Calculations on XeBr2 (space group I4/mmm) with DFT-LDA yield a theoretical band gap of 1.48 eV.
With r²SCAN+rVV10, we obtain for Ba3La3MgSe8 (space group R-3m) a reflectivity at 450 nm of 21 %, a reflectivity at 550 nm of 16 %, a reflectivity at 633 nm of 15 % and a reflectivity at 650 nm of 15 %.
With r²SCAN, we obtain for ZnTiSiO5 (space group Cc) a Frohlich constant for electrons of 3.91, a polaron binding energy for electrons of 330 meV, a polaron-renormalized electron effective mass of 6.1 mₑ and a mean energy of the longitudinal polar phonons of 80 meV.
Calculations on Mg3Ru2PtSn3 (space group P-62m) with r²SCAN yield a zz component of the Mg electric-field-gradient tensor in its principal axis system of -1.25 ×10²¹ V/m², an asymmetry parameter of the electric field gradient at Mg of 0.66, an abs(CQ) for Mg of 6.02 MHz, a maximum magnesium nuclear quadrupole resonance (NQR) frequency of 1.69 MHz, a zz component of the Ru electric-field-gradient tensor in its principal axis system of 6.12 ×10²¹ V/m² and an asymmetry parameter of the electric field gradient at Ru of 0.00.
Calculations on a dilute Cu impurity in Nb3MoCrSiB2 (space group Fmm2) with r²SCAN yield a solution energy of Cu of 1.11 eV, a copper solution energy E_sol at saturation of 1.16 eV, a relaxation volume of the Cu solute of 0.0 Å^3 and a ΔH_sol(saturation) − ΔH_sol(elemental reference) of 0.05 eV.
With r²SCAN with HSE06's shift, we obtain for non-crystalline GeTeSe (atomic ratio Ge:Te:Se = 31:37:32) (remark: a learned potential made the glass) a refractive index n at λ = 1550 nm of 3.472.
With r²SCAN+U, we obtain for Sr9Ni7O21 (space group R-3c) an energy offset ΔE to the next same-spin valence band of 0.00 eV.
Calculations on Ca2Y4AlGaO2 (space group I4/mmm) with SevenNet-0 (machine-learned potential) yield a Voigt–Reuss–Hill shear modulus of 37.91 GPa, an isotropic Young's modulus in the Voigt–Reuss–Hill (VRH) scheme of 98.61 GPa, a Γ-point frequency of the computational cell's topmost phonon branch of 365.9 cm^-1, an alloy formation enthalpy from the P4/mmm parent compounds CaY2AlO and CaY2GaO of -3.994 meV per atom, a VRH Poisson's ratio of 0.300 and a longitudinal wave speed cL in a polycrystal of 5.477 km s⁻¹.
Calculations on Be vacancy in Ag2BeSnS4 (space group I-4) (in the growth that favours it most) with r²SCAN with HSE06 band edges yield a formation energy at the VBM for charge state 0 of 1.60 eV and a formation energy at the VBM for charge state -2 of 3.35 eV.
Calculations on LaAuZnGa2 (space group I-4m2) with OFR2 yield a cell volume per atom of 19.6 Å³/atom.
With PET-OMat-S+D3(BJ) (machine-learned potential), we obtain for Sb2SSeTe (space group P21/m) a lowest optical phonon frequency at Γ (imaginary shown as negative) of 52.96 cm^-1.
Calculations on lanthanum borate (space group Cmcm) with HSE yield a theoretical band gap of 6.14 eV.
Calculations on La4InBiN (space group Cmcm) with r²SCAN+rVV10 yield an In 5p orbital occupancy per atom of 2.3, a DOS-weighted average of E − EF over occupied In 5p states of -1.15 eV, a Bi 6s orbital occupancy per atom of 1.6, a DOS-weighted average of E − EF over occupied Bi 6s states of -11.01 eV, a Bi 6p orbital occupancy per atom of 3.7 and a DOS-weighted average of E − EF over occupied Bi 6p states of -2.57 eV.
Calculations on Tl2InGaBr4 (space group P2/m) with r²SCAN+rVV10 yield an energy above the convex hull of 101 meV per atom, a cohesive energy of 2.77 eV/atom, a calculated density of 5.54 g/cc and an E_form (SOC) of -0.691 eV/atom.
Calculations on the (001) surface of NbNiP2 (space group Pnma) (outermost layer P, subsurface Ni) with r²SCAN yield an outward shift δz of outer P atoms with respect to mid-slab of -0.08 Å.
With r²SCAN with HSE06 band edges, we obtain for Mg_Al in chalcopyrite GaAlAs2 (growth conditions giving the lowest defect formation energy) (remark: further charges may be stable) a formation energy at the VBM for charge state -1 of 1.28 eV.
Calculations on Ba2Au6Ga (space group P-3m1) with r²SCAN yield a width of the hyperbolic region of 0.00 eV and a ⟨ε2^inter⟩ (800–2500 nm) of 32.
Calculations on a single Ba ↔ Te site swap in Ba6Te5 (space group C2/m) (charge: 0) with r²SCAN+rVV10 (remark: ends as another defect, in which an exchanged atom lies far from the site that it was given) yield a swap energy ΔE_swap for two nearby atoms of 3.57 eV.
Calculations on zinc-blende gallium phosphide with GGA-PBEsol yield a cell volume per atom of 20.1 Å³/atom. Experiment gives GaP (F-43m) a volume of 20.24 Å³/atom (diffraction).
Calculations on Fr6Te2Se (space group Immm) with r²SCAN+rVV10 yield a zz component of the Te electric-field-gradient tensor in its principal axis system of -0.51 ×10²¹ V/m², an asymmetry parameter of the electric field gradient at Te of 0.01, a zz component of the Se electric-field-gradient tensor in its principal axis system of 0.79 ×10²¹ V/m² and an asymmetry parameter of the electric field gradient at Se of 0.48.
Calculations on the (01-13) surface of MgBr2 (space group P-3m1) (ending in Br over Mg, from the bulk band edges) with r²SCAN+rVV10 yield a surface ionization energy of 7.30 eV.
Calculations on Pd6In5Ga (space group Cmmm) with r²SCAN yield a mean atoms-in-molecules (AIM) charge on Pd of -0.60 e, a mean atoms-in-molecules (AIM) charge on In of 0.61 e and a mean atoms-in-molecules (AIM) charge on Ga of 0.54 e.
With HSE, we obtain for P on Si's site in LaSiBO5 (space group P31) a (−/+) thermodynamic transition level above the valence band edge of 4.87 eV, a (−/+) thermodynamic transition level below the conduction band edge of 2.30 eV, a (3−/−) thermodynamic transition level above the valence band edge of 5.93 eV and a (3−/−) thermodynamic transition level below the conduction band edge of 1.25 eV.
With EAM (force field), we obtain for Ni2AuAl4 (space group R-3m) (remark: without LO-TO splitting) a maximum zone-center phonon frequency (no LO-TO splitting) of 256 cm^-1.